| Formula | Space group | System | observed | Method | Remark | Result |
|---|---|---|---|---|---|---|
| TcBeGa2 | I4/mmm | - | - | DFT (r2SCAN) | - | ρ_calc 7.90 g/cm^3; E_hull (compound itself excluded from the hull) 129 meV atom⁻¹; cohesive energy 4.11 eV per atom; DOS at E_F 0.18 per eV per atom |
| Cs3BAs2 | P2_1/c | - | - | hybrid DFT (HSE06) | - | calculated smallest direct gap 2.30 eV |
| Fe4BeP | P-3m1 | - | - | DFT (r2SCAN) | - | ρ_calc 6.96 g/cm^3; cohesive energy 4.35 eV per atom |
| zinc-blende AlAs | F-43m | - | thermal conductivity = 84 W/(m K) (bulk, approximate value) | PET-OMAD-S (machine-learned potential) | - | isotropic average of the lattice thermal conductivity tensor at 300 K 63.84 W/(m K); directionally averaged lattice thermal conductivity at 300 K without isotope scattering 63.84 W/(m K) |
| Li3AgH | P4/mmm | - | - | DFT (r2SCAN) | - | net spin moment 0.00 μB per atom |
| AlBPSb | P3m1 | - | - | DFT-PBEsol | - | direction-averaged hole mass m_h (harmonic mean) 0.276 m_0; shear modulus (VRH average) 58.64 GPa; aggregate Young's modulus Y (VRH) 144.8 GPa; elastic stiffness c11 181.5 GPa; elastic stiffness c12 49.06 GPa |
| AgZnGaTe3 | C222_1 | - | - | r2SCAN+rVV10 | - | ρ_calc 5.88 g/cm^3; E_hull (compound itself excluded from the hull) 8 meV atom⁻¹; cohesive energy 2.94 eV per atom |
| Mg8SnSi3 | Pm-3m | - | - | PET-OMAD-S (machine-learned potential) | - | compression modulus 50 GPa |
| Cs2MnO3 | C2/c | - | - | r2SCAN+U | - | ΔE_f -1.74 eV per atom |
| 1T'-TaTe2 | C2/m | - | - | r2SCAN+rVV10 | - | net spin moment 0.00 μB per atom |
| Ge3Si | P-4m2 | uniaxial [001] strain of +1.5% | - | DFT-PBEsol | - | shear modulus (VRH average) 52.86 GPa; aggregate Young's modulus Y (VRH) 127.5 GPa; elastic stiffness c11 153.5 GPa; elastic stiffness c12 19.62 GPa; elastic stiffness c13 44.35 GPa; elastic stiffness c33 127.7 GPa |
| TaRuNiAl | P4mm | - | - | MACE-MPA-0 (machine-learned potential) | doubtful: it relaxed to a cell whose proportions differ from the given one's by over 8% | V/N 14.1 Å3/atom |
| Cr2PoO6 | C2/c | - | - | r2SCAN+rVV10 | - | maximum on-site magnetic moment 1.60 μB; magnetization 0.00 T; ferromagnetic stabilization energy relative to the lowest competing magnetic order -17 meV per magnetic atom |
| SnPI | Cm | - | - | HSE06@PBE | - | calculated band gap 0.96 eV |
| CdTe, doped with 10^19.2 cm⁻³ As, grown at 1000 °C with anion share 0.3 | - | - | - | VASP (PBEsol with hybrid band edges) | - | decimal logarithm of the hole number density per cubic centimetre 18.24; log10 of the compensating charge density in e/cm³ 19.03; μ − μ_sat 0.0273 eV |
| BiSF | Pnma | - | - | hybrid DFT (HSE06) | - | calculated smallest direct gap 2.05 eV |
| GaSb–AlSb alloy (40% AlSb) doped with Be to 10^18.85 cm⁻³, grown at 400 °C, anion share 0.85 and a hydrogen partial pressure of 10^−3 bar, with a post-growth anneal at 350 °C | - | - | - | Our DFT code (r2SCAN) | an upper limit | log10 of the compensating charge density in e/cm³ 12 |
| Ge3Si5 | P-4m2 | - | - | DFT-PBEsol | - | ΔE_f 0.01 eV per atom |
| K2Ba4S5 | P2/m | - | - | r2SCAN+rVV10 | - | V/N 35.9 Å3/atom |
| Cu3Au-type ScPt3 | - | uniaxial [001] strain of +1.5% | - | DFT-PBEsol | - | ρ_calc 16.86 g/cm^3; mean nearest-neighbour distance 2.781 angstrom; minimum first-shell distance around Pt 2.781 angstrom; longest Pt bond length in the first coordination shell 2.809 angstrom; average transverse strain -0.497 % |
| Na2(N3)Br | P21/c | - | - | r2SCAN+rVV10 | - | ΔE_f -0.68 eV per atom |
| HfTiZr2O8 | I-42m | (001)-plane biaxial strain: +2.25% | - | DFT (r2SCAN) | - | static dielectric constant κ 42.0 |
| NdPt6B2 | P6/mmm | - | - | r2SCAN+rVV10 | 4f moments left out | net spin moment 0.00 μB per atom |
| AgAlS2 | P3m1 | +0.75% uniaxial strain along [0001] | unstrained AgAlS2 (chalcopyrite, I-42d): density = 3.94 g/cm³; unstrained AgAlS2 (P3m1): a = 3.5, c = 6.84 Å (diffraction) | DFT-PBEsol | - | a-axis lattice constant 3.488 angstrom; cell parameter along the c axis 6.808 angstrom; ρ_calc 4.607 g/cm^3; mean nearest-neighbour distance 2.401 angstrom; minimum first-shell distance around Ag 2.402 angstrom; longest Ag bond length in the first coordination shell 2.662 angstrom |
| CdPbS2 | P-4m2 | - | - | DFT (LDA) | - | average electron effective mass 0.35 m_0 |
| NaAu3S2 | R-3m | - | - | r2SCAN, of the electrons alone, at long wavelengths | - | birefringence 0.439 |
| Y4Pt3Si | Pmc2_1 | - | - | DFT (r2SCAN) | - | ρ_calc 9.03 g/cm^3; E_hull (compound itself excluded from the hull) 29 meV atom⁻¹; cohesive energy 5.98 eV per atom; DOS at E_F 0.67 per eV per atom |
| Bi2PtO2Br4 | C2/m | start: r²SCAN | - | GW (G₀W₀@r2SCAN) | - | calculated band gap 2.50 eV |
| WOBr3 | Immm | - | - | DFT-PBEsol | without LO-TO splitting | highest phonon wavenumber at q = 0 (without LO–TO splitting) 503 cm-1 |
| NaPt3O6 | Cmmm | - | - | DFT (r2SCAN) | - | V/N 11.6 Å3/atom |
| Sc4Se3Te3 | P2/m | two-dimensional crystal, 2L | - | PBE+D3(BJ) | - | cleavage energy 0.42 J m-2 |
| O3-LiCoO2 | - | (0001)-plane biaxial strain: +1.5% | - | mBJ | - | calculated band gap 3.76 eV |